MnGeTe$_2$ (I4$_1$/amd, tetragonal) was studied in r2SCAN+rVV10, where its E$_f$ equals -0.26 eV/atom.

Within DFT-PBE, zircon-type LuPO$_4$ is found to have an E$_f$ of -2.92 eV/atom. When it is measured, the formation enthalpy is -1956 kJ/mol, or -3.378 eV/atom (powder, 298.15 K, oxide-melt solution calorimetry).

Na$_2$CdSnTe$_4$ (I$\bar{4}$2m, tetragonal) was studied in DFT-r2SCAN, where its E$_f$ equals -0.65 eV/atom.

zeta′-Au$_5$Sn was studied in DFT-r2SCAN, where its E$_f$ equals -0.01 eV/atom. Measurements on Au5Sn (R32) find a formation enthalpy of -34.8 kJ/mol (ζ′, hcp).

KF3 (R-3m) was studied in r2SCAN+rVV10, where its E$_f$ equals -1.61 eV/atom.

Mn$_2$Pt$_5$Zn (P4mm, tetragonal) was studied in DFT-r2SCAN, where its E$_f$ equals -0.55 eV/atom.

Within DFT-r2SCAN, Ti$_4$VHTe$_4$ (I4/m, tetragonal) is found to have an E$_f$ of -0.73 eV/atom.

UO$_3$ (Cmcm, orthorhombic) was studied in r2SCAN+rVV10, where its E$_f$ equals -3.14 eV/atom. In the lab, UO3 (δ, Pm-3m) shows a formation enthalpy of -290 kcal/mol (298 K, solution calorimetry).

Within r2SCAN+rVV10, HgMn2Te2 (I4/mmm) is found to have an E$_f$ of -0.40 eV/atom.

Sr$_2$NbN$_3$ (C2/c, monoclinic) was studied in r2SCAN+rVV10, where its E$_f$ equals -1.34 eV/atom.

Within DFT-PBE, NiCoTe$_2$ (P$\bar{3}$m1, trigonal) is found to have an E$_f$ of -0.11 eV/atom.

Within DFT-r2SCAN, Li$_{16}$Ga$_{15}$AlO$_{32}$ (R$\bar{3}$m, rhombohedral) is found to have an E$_f$ of -2.22 eV/atom.

Cs$_2$TlBiSb$_2$ (Pmn2$_1$, orthorhombic) was studied in r2SCAN+rVV10, where its E$_f$ equals -0.45 eV/atom.

CsLaCdTe3 (Cmcm) was studied in DFT-r2SCAN, where its E$_f$ equals -1.39 eV/atom.

Within DFT-PBE, TiNiSb (F$\bar{4}$3m, cubic) is found to have an E$_f$ of -0.49 eV/atom.

NbRuRhAl (P4mm, tetragonal) was studied in DFT-r2SCAN, where its E$_f$ equals -0.69 eV/atom.